At the DFT (PBEsol) level, InLi2Na3O4 in C2, no. 5 shows an E_f of -1.4 eV atom⁻¹.
Experiment gives BaMgC2O6 (R-3m) a formation enthalpy of -2351 kJ/mol (powder, 298.15 K, temperature dependence of the solubility product). According to r2SCAN meta-GGA, BaMgC2O6 in R-3m, no. 166 has an E_f of -2.3 eV atom⁻¹.
At the MACE-MPA-0 (machine-learned potential) level, TlSrO3 in Pm-3m, no. 221 shows an E_f of -1.4 eV atom⁻¹.
According to SevenNet-l3i5 (machine-learned potential), Zn4BeS3Te2 in R3m, no. 160 has an E_f of -0.6 eV atom⁻¹.